Simulation summary

GGA-PBEsol predicts that a slab cut parallel to the (10-10) plane of Sr$_{2}$LaAg$_{6}$ (~14 Å slab cut parallel to the {11-20} planes of the hexagonal parent structure) has a cell length a of 3.836 Å, a cell parameter along the b axis of 8.199 Å, a mean nearest-neighbour distance of 2.896 Å and a z$_{max}$ − z$_{min}$ of the atomic positions of 11.78 Å.
r²SCAN gives Ti3TaC2N2 in R-3m a cell length a of 3.062 Å, a c-axis length of 29.93 Å, a density of 7.723 g/cm3 and a mean nearest-neighbour distance of 2.149 Å.
revPBE gives KYbW2O8 in C2/c a cell length a of 11.093 Å, a cell parameter along the b axis of 10.511 Å, a c-axis length of 7.736 Å and an angle between the a and c axes of 131.61 degrees.
r²SCAN gives MnFeSi4 in P4/mmm a cell length a of 2.714 Å, a c-axis length of 10.21 Å, a density of 4.929 g/cm3, a mean nearest-neighbour distance of 2.352 Å and a mean nearest-neighbour (NN) distance of iron for a coordination number of 8 of 2.359 Å.
r²SCAN predicts that monoclinic BaSr$_{5}$Au$_{4}$Zn$_{4}$As$_{8}$ in C2/m (at a pressure of 1.5 GPa) has a cell length a of 32.28 Å, a cell parameter along the b axis of 4.393 Å, a c-axis length of 7.604 Å, a density of 7.048 g/cm3, a mean nearest-neighbour distance of 2.719 Å and a shortest Au–neighbor distance in the first coordination shell of 2.511 Å.
r²SCAN gives cubic ordered Nb$_{3}$Al$_{0.5}$Ga$_{0.5}$ in Pm-3 a cell length a of 5.171 Å, a density of 7.856 g/cm3 and a mean nearest-neighbour distance of 2.637 Å.
GGA-PBEsol predicts that orthorhombic Cr$_{3}$Fe$_{5}$ in Cmmm ((001) biaxial strain, ε = +2%) (remark: doubtful) has a cell length a of 7.085 Å, a cell parameter along the b axis of 7.096 Å, a c-axis length of 3.386 Å, a density of 8.492 g/cm3, a mean nearest-neighbour distance of 2.440 Å and a shortest Cr–neighbor distance in the first coordination shell of 2.424 Å.
vdW-DF2 gives orthorhombic Re$_{2}$P in Pnma a cell length a of 5.663 Å, a cell parameter along the b axis of 3.045 Å and a c-axis length of 10.410 Å. In experiments on it, a = 5.54, b = 2.939, c = 10.04 Å (diffraction, on the paper's own axes).
revPBE+D3 predicts that monoclinic Pb$_{7}$O$_{4}$(BO$_{3}$)Br$_{3}$ in C2/c has a cell length a of 16.210 Å, a cell parameter along the b axis of 9.011 Å, a c-axis length of 21.346 Å and an angle between the a and c axes of 96.80 degrees.
GGA-PBEsol predicts that La at the Y position in monoclinic YSnF$_{7}$ in P2$_{1}$ (substituted fraction x = 1/4) has a cell length a of 6.005 Å, a cell parameter along the b axis of 5.801 Å, a c-axis length of 8.230 Å, a mean distance between the dopant and its 8 nearest neighbours of 2.374 Å and a per-atom volume change ΔV/V$_{0}$ of 3.135 %.
r²SCAN gives tetragonal LaScP in I4/mmm a cell length a of 4.239 Å, a c-axis length of 15.82 Å, a density of 5.021 g/cm3, a mean nearest-neighbour distance of 2.918 Å and a closest atom–atom distance of 2.803 Å.
r²SCAN predicts that Mo substituting for Hf in Hf2PdCu in P4/mmm (1 in 16) has a cell length a of 3.264 Å, a c-axis length of 6.471 Å, a mean distance between the dopant and its 14 nearest neighbours of 3.002 Å and a per-atom volume change ΔV/V$_{0}$ of -0.708 %.
revPBE+D3 predicts that rhombohedral perovskite CsGeCl$_{3}$ has a cell length a of 7.675 Å and a c-axis length of 9.513 Å.
B3LYP gives AuBe5-type ZrNi5 in F-43m a cell length a of 6.758 Å. Experiment gives ZrNi5 (F-43m) a = 6.707 Å (AuBe5 type, powder).
r²SCAN predicts that delafossite CuAlO2 in R-3m (-0.8% uniaxial strain along [11-20]) has a cell length a of 2.843 Å, a c-axis length of 16.96 Å, a density of 5.167 g/cm3, a mean nearest-neighbour distance of 1.870 Å, a shortest O–neighbor distance in the first coordination shell of 1.861 Å and a longest O–X distance (X = first-shell neighbor) of 1.908 Å. In the lab, unstrained CuAlO2 (delafossite, R-3m) shows a = 2.86, c = 16.95 Å. In the lab, unstrained CuAlO2 (rhombohedral, R-3m) shows a density of 5.104 g/cm³ (X-ray).
r²SCAN gives La2NiCuSi4 in Amm2 (+2.4% biaxial strain in the (001) plane) a cell length a of 4.200 Å, a cell parameter along the b axis of 4.352 Å, a c-axis length of 16.50 Å, a density of 5.644 g/cm3, a mean nearest-neighbour distance of 2.558 Å and a shortest Cu–neighbor distance in the first coordination shell of 2.369 Å.
DFT-LDA gives orthorhombic PbHfO$_{3}$ in Pbam a cell length a of 5.775 Å, a cell parameter along the b axis of 11.605 Å and a c-axis length of 8.070 Å. Experimentally, it has a = 5.858, b = 11.722, c = 8.225 Å (diffraction, on the paper's own axes).
r²SCAN predicts that Zr substituting for Hf in Hf2CrB6 in P-31m (1 in 6) has a cell length a of 5.351 Å, a c-axis length of 3.403 Å, a mean distance between the dopant and its 12 nearest neighbours of 2.483 Å and a per-atom volume change ΔV/V$_{0}$ of 0.504 %.
HSE predicts that triclinic Na$_{3}$InI$_{2}$Cl$_{4}$ in P-1 ((001) biaxial strain, ε = +1%) has a cell length a of 7.319 Å, a cell parameter along the b axis of 7.375 Å, a c-axis length of 7.362 Å, a density of 3.164 g/cm3, a mean nearest-neighbour distance of 2.707 Å and a shortest Cl–neighbor distance in the first coordination shell of 2.576 Å.
r²SCAN gives monoclinic Mo$_{5}$Ru$_{3}$Ni$_{2}$ in Cm (at a pressure of 7.5 GPa) a cell length a of 9.916 Å, a cell parameter along the b axis of 2.680 Å, a c-axis length of 10.28 Å, a density of 10.97 g/cm3, a mean nearest-neighbour distance of 2.566 Å and a shortest Ni–neighbor distance in the first coordination shell of 2.497 Å.
r²SCAN gives rhombohedral InSnSb in R3m a cell length a of 4.286 Å, a c-axis length of 33.73 Å, a density of 6.597 g/cm3 and a mean nearest-neighbour distance of 3.033 Å.
HSE gives rhombohedral ZnIn$_{2}$GeO$_{6}$ in R3 (-2.4% uniaxial strain parallel to [0001]) a cell length a of 5.295 Å, a c-axis length of 13.66 Å, a density of 6.962 g/cm3, a mean nearest-neighbour distance of 1.958 Å, a shortest In–neighbor distance in the first coordination shell of 2.106 Å and a longest In–X distance (X = first-shell neighbor) of 2.243 Å.
r²SCAN predicts that In at the Ga position in β-CuGaO$_{2}$ (with 25% indium) has a cell length a of 5.490 Å, a cell parameter along the b axis of 6.526 Å, a c-axis length of 5.519 Å, a mean distance between the dopant and its 4 nearest neighbours of 2.087 Å and a per-atom volume change ΔV/V$_{0}$ of 5.007 %.
r²SCAN predicts that InAl2P3 in I-4m2 has a cell length a of 3.966 Å, a c-axis length of 16.85 Å, a density of 3.280 g/cm3, a mean nearest-neighbour distance of 2.404 Å, a shortest P–neighbor distance in the first coordination shell of 2.377 Å and a longest P–X distance (X = first-shell neighbor) of 2.528 Å.
HSE06+D3 gives γ′-GaSe ((0001) biaxial strain, ε = -4.5%) a cell length a of 3.602 Å, a c-axis length of 25.05 Å, a density of 5.263 g/cm3, a mean nearest-neighbour distance of 2.415 Å, a shortest Ga–neighbor distance in the first coordination shell of 2.415 Å and a longest Ga–X distance (X = first-shell neighbor) of 2.440 Å. When unstrained GaSe (phase not stated) is measured, the density is 5.03 g/cm³ (298 K).
r²SCAN predicts that Zn at the Cu position in tetragonal Pt$_{3}$Cu$_{2}$Al$_{10}$ in I4/mmm (substituted fraction x = 1/4) has a cell length a of 4.128 Å, a c-axis length of 29.52 Å, a mean distance between the dopant and its 8 nearest neighbours of 2.572 Å and a per-atom volume change ΔV/V$_{0}$ of 0.841 %.
r²SCAN+rVV10 gives monoclinic SnS in P2$_{1}$/m a cell length a of 4.264 Å, a cell parameter along the b axis of 4.011 Å, a c-axis length of 5.966 Å, a density of 5.168 g/cm3, a mean nearest-neighbour distance of 2.626 Å and a mean nearest-neighbour (NN) distance of sulfur for a coordination number of 3 of 2.667 Å. When SnS (orthorhombic, Pnma) is measured, the density is 5.22 g/cm³ (298 K).
GGA-PBEsol predicts that Mn at the Fe position (site 1 of 3) in trigonal Fe$_{3}$Co$_{2}$Ni$_{3}$ in P3m1 (with 16.7% manganese) has a cell length a of 2.457 Å, a c-axis length of 16.08 Å, a mean distance between the dopant and its 12 nearest neighbours of 2.431 Å and a per-atom volume change ΔV/V$_{0}$ of -0.855 %.
r²SCAN predicts that tetragonal NbAu in P4/mmm ((001) biaxial strain, ε = +1%) has a cell length a of 2.909 Å, a c-axis length of 4.144 Å, a density of 13.73 g/cm3, a mean nearest-neighbour distance of 2.909 Å, a shortest Nb–neighbor distance in the first coordination shell of 2.909 Å and a longest Nb–X distance (X = first-shell neighbor) of 2.920 Å.
r²SCAN gives Pt at the Ni position (site 2 of 3) in tetragonal Y$_{2}$Ni$_{4}$Ge$_{3}$Si in P-4m2 (substituted fraction x = 1/16) a cell length a of 4.016 Å, a c-axis length of 9.668 Å, a mean distance between the dopant and its 4 nearest neighbours of 2.490 Å and a per-atom volume change ΔV/V$_{0}$ of 0.904 %.
r²SCAN gives tetragonal Ti$_{2}$IrPdCu$_{2}$Al$_{2}$ in P-4m2 a cell length a of 4.297 Å and a c-axis length of 6.097 Å.
HSE predicts that monoclinic La$_{2}$Zr$_{2}$O$_{7}$ in C2/m ((001) biaxial strain, ε = +1.5%) has a cell length a of 7.234 Å, a cell parameter along the b axis of 10.23 Å, a c-axis length of 5.555 Å, a density of 4.714 g/cm3, a mean nearest-neighbour distance of 2.057 Å and a shortest O–neighbor distance in the first coordination shell of 1.975 Å. In experiments on unstrained La2Zr2O7 (Fd-3m), the density is 6.05 g/cm³.